Simulation summary

| Formula | Space group | System | Theory | Result | experiment |
|---|---|---|---|---|---|
| AsMnRu2 | Fm-3m | - | DFT-r2SCAN | elastic shear modulus 93.9 GPa; modulus of elasticity 247 GPa; ν 0.32; mass density 10.2 g/cm^3; hydrostatic bulk modulus 224 GPa; universal elastic anisotropy index 0.00 | - |
| Au7Bi | Fm-3m | neutral Au vacancy (V_Au) (next to 10 Au and 2 Bi), 32-atom supercell, Au-rich conditions | DFT-r2SCAN | E_form 0.05 eV | - |
| AsLiSe2 | P1 | - | DFT-r2SCAN | volume per atom 22.4 Å^3/atom | AsLiSe2 (Cc): volume = 21.74 Å³/atom (100 K, diffraction) |
| AsNi9Sb2 | P4/mmm | - | DFT-r2SCAN | 3d orbital population per Ni atom (occupied states) 8.9; normalized first moment of the occupied Ni 3d projected density of states about EF -2.08 eV; 5s orbital population per Sb atom (occupied states) 1.6; normalized first moment of the occupied Sb 5s projected density of states about EF -11.15 eV; 5p orbital population per Sb atom (occupied states) 3.5; normalized first moment of the occupied Sb 5p projected density of states about EF -5.54 eV | - |